Reported measurements

| composition | volume of the unit cell, experimental |
|---|---|
| NbS2 (hexagonal P63/mmc, P63/mmc, Z = 2) | 114.4 Å³, or 19.07 Å³ per atom |
| EuRh3Ge7 (R-3c, hexagonal axes, Z = 6, single crystal, single-crystal X-ray diffraction) | 1117 Å³, or 16.93 Å³ per atom |
| Ge2Ni7Zn6 (filled Ni2Ti type, Fd-3m, 120 atoms per cell, X-ray diffraction) | 1509 Å³, or 12.57 Å³ per atom |
| C4H8O5N2 (Pnma, Z = 4, 219 K, diffraction) | 697.9 Å³, or 9.18 Å³ per atom |
| PdTi2 (C11b, I4/mmm, Z = 2) | 96.85 Å³, or 16.14 Å³ per atom |
| CrO(OH) (α, rhombohedral, R3m, hexagonal axes, Z = 3, deuterated sample (CrOOD), neutron powder diffraction) | 104 Å³, or 8.67 Å³ per atom |
| V2PC (P63/mmc, 8 atoms per cell, 293 K, powder XRD) | 89.46 Å³, or 11.18 Å³ per atom |
| MnSnPt (F-43m, 12 atoms per cell, diffraction) | 245.8 Å³, or 20.48 Å³ per atom |
| FeN (P63/mmc, Z = 2, diffraction) | 29.15 Å³, or 7.29 Å³ per atom |
| HgPdF6 (R-3, hexagonal axes, Z = 3, powder) | 307.4 Å³, or 12.81 Å³ per atom |
| In5AgSe8 (P-42m, 14 atoms per cell, diffraction) | 390.1 Å³, or 27.86 Å³ per atom |
| Fe2B4Mo (Immm, Z = 2, diffraction) | 118.5 Å³, or 8.47 Å³ per atom |
| KTaN2 (Pbca, Z = 16, 293 K, powder X-ray diffraction) | 1159 Å³, or 18.11 Å³ per atom |
| CaCu9Sn4 (I4/mcm, Z = 4, diffraction) | 923.7 Å³, or 16.49 Å³ per atom |
| SbRh (Pnma, 8 atoms per cell, diffraction) | 145.9 Å³, or 18.23 Å³ per atom |
| Cs2MoBr6 (cubic, Fm-3m, 36 atoms per cell) | 1225 Å³, or 34.03 Å³ per atom |